Calculations on monoclinic Ca5Ge5Si2 (space group C2/m) with r2SCAN yield an imaginary part of the interband dielectric function at 3 eV of 14 and an imaginary part of the interband dielectric function at 5 eV of 6.9.
With r²SCAN+U, we obtain for a (0001) slab of rhombohedral Ni4MnGe3O12 (space group R-3) a surface formation energy of 1.05 J m⁻².
Calculations on tetragonal Y2IrAgC (space group P4/mmm) with r2SCAN yield an absorption cross section per unit volume of a small sphere in water from 400 to 700 nm of 16 μm²/μm³ and an absorption cross section per unit volume of a small sphere in water from 700 to 1350 nm of 8.6 μm²/μm³.
With HSE06, we obtain for trigonal CsNaUCl6 (space group P-31c) a calculated E_gap of 3.33 eV.
With r2SCAN, we obtain for tetragonal ScPd14Cu (space group P4/mmm) a L* of 84, a CIE a* of 2, a b* of 6 and a chroma (C*_ab) of 6.
Calculations on a F_Te center in orthorhombic CsErCdTe3 (space group Cmcm) (site 8f at 0 0.38 0.54, in the growth that favours it most) with r²SCAN+rVV10 with HSE06 band edges (remark: further charges may be stable) yield an energy of formation for net charge +1 with the electron chemical potential at the VBM of 0.78 eV, an energy of formation for net charge 0 with the electron chemical potential at the VBM of 2.03 eV and an energy of formation for net charge -1 with the electron chemical potential at the VBM of 3.27 eV.
Calculations on a (10-11) slab of rhombohedral Sc4Ir3Zn (space group R-3m) (outermost layer half a plane of Zn, subsurface Sc) with r2SCAN yield a work function φ of 3.37 eV.
Calculations on orthorhombic Cu2AuGa (space group Pmmn) with r2SCAN yield a bare intraband plasma frequency ħω_p of 7.72 eV, a minimum unscreened plasma energy over polarizations of 6.95 eV, a lowest plasmon frequency of 14.28 eV, a plasmonic quality factor −ε_1/ε_2 at 633 nm of 1.3, a total solar absorptance of an opaque surface of 25 % and a visible light transmittance of a 10 nm film of 38 %.
Calculations on monoclinic Ni3Sb2Te2 (space group Cm) with r2SCAN yield a Fermi-level DOS including spin-orbit effects of 0.48 per eV per atom.
With r²SCAN+rVV10, we obtain for orthorhombic Ag3SF6 (space group Cmc21) a d_NN(S–F) of 1.56 Å and a d_NN(Ag–F) of 2.32 Å.
With r²SCAN+rVV10 shifted to the HSE06 gap, we obtain for monoclinic HgZn2Te3 (space group Cc) a n at 589 nm along the indicatrix axis 32° from the crystallographic c axis of 3.33, a real part of the refractive index for E ∥ b at 589 nm of 3.35 and a refractive index n at 51° from [100] (λ = 589 nm) of 3.40.
Experimentally, GeO2 (P42/mnm) has a thermal conductivity of 52.9 W/(m K) (film, 1100 nm, along c, 300 K, time-domain thermoreflectance). With Boltzmann equation in PET-MAD, on a structure that the potential relaxed and DFT didn't, we obtain for GeO2 (space group P42/mnm) (temperature: 300) a ratio of coherences' conductivity κ_C to total lattice thermal conductivity at 300 K (Boltzmann equation, machine-learned force field) of 0.69 %, a 4-phonon scattering normalised by total scattering for heat-transporting modes at 300 K (phonon Boltzmann equation, MLFF) of 2.8 %, a Λ_50 at 300 K (phonon BTE, MLIP) of 52.6 nm, a κ_L along a at 300 K (MLIP, BTE) of 37.07 W/m-K, a lattice thermal conductivity along the b axis at 300 K from the Boltzmann transport equation with a machine-learning potential of 37.07 W/m-K and a c-axis lattice thermal conductivity at 300 K from the Boltzmann transport equation with a machine-learned potential of 58.33 W/m-K.
Calculations on pyrite-type PtSb2 (space group Pa-3) with r2SCAN yield an average Bader charge of Pt of -0.88 e and an average Bader charge of Sb of 0.44 e.
With r²SCAN+U, we obtain for Ba4FeNbO8 (space group P21/c) a formation energy per atom of -2.93 eV/atom.
With r²SCAN+U, we obtain for monoclinic Li4TiMoO6 (space group C2) a m_e* of 2.70 m₀.
Calculations on orthorhombic Ag2SiS3 (space group Cmc21) with PET-OMAD-S (machine-learned potential) yield a VRH shear modulus G of 16.78 GPa, a Hill-averaged Young's modulus of 46.18 GPa, a maximum zone-centre phonon frequency ω_max of the modelled cell of 556.5 cm⁻¹, a Poisson's ratio from the Hill-averaged bulk and shear moduli of 0.376, a longitudinal wave velocity of the polycrystalline aggregate of 4.293 km/s and a v_t (polycrystal) of 1.914 km/s.